* GeHfO3 (space group P21/m, no. 11): DFT (r2SCAN) computed band gap 2.90 eV
* Y4GaC2S (space group P-6m2, no. 187): DFT (r2SCAN) states at the Fermi level per eV per atom of its element (Y 4d) 0.41, states at the Fermi level per eV per atom of its element (Ga 4s) 0.043, states at the Fermi level per eV per atom of its element (Ga 4p) 2.05, states at the Fermi level per eV per atom of its element (C 2p) 0.18, states at the Fermi level per eV per atom of its element (S 3p) 0.012
* rhombohedral CaUO4, holes: r2SCAN + spin-orbit coupling Seebeck coefficient at 300 K (doping 1e+18 per cm³) 788 μV/K, Seebeck coefficient at 300 K (doping 1e+19 per cm³) 589 μV/K, Seebeck coefficient at 300 K (doping 1e+20 per cm³) 392 μV/K, Seebeck coefficient at 300 K (doping 1e+21 per cm³) 201 μV/K
* Ge2Si (space group P-3m1), +1.5% biaxial strain in the (0001) plane: DFT-PBEsol volume 22.3 Å³ per atom
* wolframite-type MnMoO4 (space group P2/c, no. 13), at 300 kelvin: r2SCAN+U lattice thermal conductivity within one 100 nm grain (a) 3.6 W/(m K), lattice thermal conductivity within one 100 nm grain (b) 2.2 W/(m K), lattice thermal conductivity within one 100 nm grain (c) 5.9 W/(m K)
* monoclinic BiCrO3: r2SCAN+U shifted to the HSE06 gap refractive index at 589 nm (along b) 2.53, refractive index at 589 nm (at 30° from a) 2.58, refractive index at 589 nm (at 48° from c) 2.58
* MgCdSeS (space group Pca21, no. 29): a hybrid's calculation of manganese's light (HSE06 ΔSCF on r2SCAN+U's structure, scaled to measurement) energy of Mn²⁺'s emission 2.19 eV
* HfPd2NiGe2 (space group P-4m2, no. 115): OFR2 density of states within about 0.2 eV of the Fermi level 0.652 states/eV per atom
* Ni3FeS4 (space group P-43m, no. 215): DFT (r2SCAN) largest atomic moment 2.26 μB, magnetisation 0.01 T, size of the spin polarisation at Fermi level 69 %, lead of parallel spins over the best other order 16 meV per magnetic atom
* NaLi2InBr6 (space group R3): r2SCAN+rVV10 electron density of states mass 0.66 m_e, effective density of conduction states at 300 K 1.3e+19 per cm³, distance to the next conduction band 3.03 eV, hole mass 4.1 m_e, hole density of states mass 9.8 m_e, effective density of valence states at 300 K 7.7e+20 per cm³
* LiC (space group Immm, no. 71): HSE06+BSE binding energy of the lowest direct exciton 1.164 eV, refractive index at 589 nm with excitons 1.996
* BF3 (space group P21/c): r2SCAN+rVV10 distance to the next valence band 0.00 eV
* CsRbNaAs (space group P63mc, no. 186): r2SCAN+D3(BJ)-ATM volume 37.3 Å³ per atom
* LiO2Cl (space group Cmcm, no. 63): r2SCAN+D4 volume 13.7 Å³ per atom [observed: LiO2Cl (P42/ncm): volume 14.35 Å³/atom (293 K, diffraction)]
* NiSi0.5Ge0.5(010)//Si0.5Ge0.5(001) interface, P on Ge/Si site, 1.62 x 10^14 cm^-2: DFT (r2SCAN) (remark: an idealized interface; this method failed its lab check) shift of the electron barrier (doped less clean) -0.02 eV
* ZrO2 in contact with In2AsP: dielectric-dependent PBE0 (remark: a learned potential made the glass; this method failed its lab check) computed insulator gap 5.448 eV